Task: estimate the r2SCAN+U result for double perovskite Ca$_{2}$MnO$_{6}$Re in P2$_{1}$/c (remark: the magnetic order is undecided).
Answer: maximum local moment m$_{max}$ 4.10 μ_B, magnetization 0.39 T, magnitude of the spin polarisation of the Fermi-level density of states 100 % and E(lowest non-FM order) − E(FM) 2 meV per magnetic atom
As measured, it has an ordered moment of 4.35 μB (for Mn, at 2 K, by neutron diffraction, on a powder).

Task: estimate the r2SCAN+rVV10 result for rhombohedral nickel vanadium oxide NiVO$_{3}$ in R$\bar{3}$ (remark: the magnetic order is undecided).
Answer: maximum local moment m$_{max}$ 1.54 μ_B and magnetization 0.00 T

Q: What does r²SCAN give for RbCr3O8 in C2/m?
A: The maximum local moment m$_{max}$ is 2.22 μ_B, the magnetization is 0.00 T and the E(lowest non-FM order) − E(FM) is -13 meV per magnetic atom.

Task: estimate the r2SCAN+U result for tetragonal gallium vanadium oxide GaV$_{2}$O$_{4}$ in I4$_{1}$md.
Answer: maximum local moment m$_{max}$ 1.82 μ_B and magnetization 0.00 T

Task: estimate the r2SCAN+U result for orthorhombic cesium manganese gallium fluoride CsMnGaF$_{6}$ in Imma.
Answer: maximum local moment m$_{max}$ 4.22 μ_B, magnetization 0.00 T and E(lowest non-FM order) − E(FM) -8 meV per magnetic atom

Q: What does r²SCAN give for hexagonal chromium vanadium sulfide Cr$_{2}$VS$_{3}$ in P6$_{3}$/mcm?
A: The maximum local moment m$_{max}$ is 3.40 μ_B, the magnetization is 0.00 T, the magnitude of the spin polarisation of the Fermi-level density of states is 0.0 % and the E(lowest non-FM order) − E(FM) is -156.6 meV per magnetic atom.

Q: What does r²SCAN give for tetragonal HRbTe$_{2}$V$_{2}$ in P4/mmm?
A: The maximum local moment m$_{max}$ is 1.86 μ_B, the magnetization is 0.00 T and the E(lowest non-FM order) − E(FM) is -306 meV per magnetic atom.

Q: What does r²SCAN give for tetragonal PSU in I4mm (remark: the magnetic order is undecided)?
A: The maximum local moment m$_{max}$ is 2.41 μ_B, the magnetization is 0.50 T, the magnitude of the spin polarisation of the Fermi-level density of states is 73 % and the E(lowest non-FM order) − E(FM) is 2 meV per magnetic atom.
Measurements on PSU (P4/nmm) find a saturation moment per atom of 0.3467 μB (5 K, spontaneous moment from easy-axis magnetisation). Measurements on PSU (ZrSiS type, P4/nmm) find an ordered moment of 1.6 μB (for U).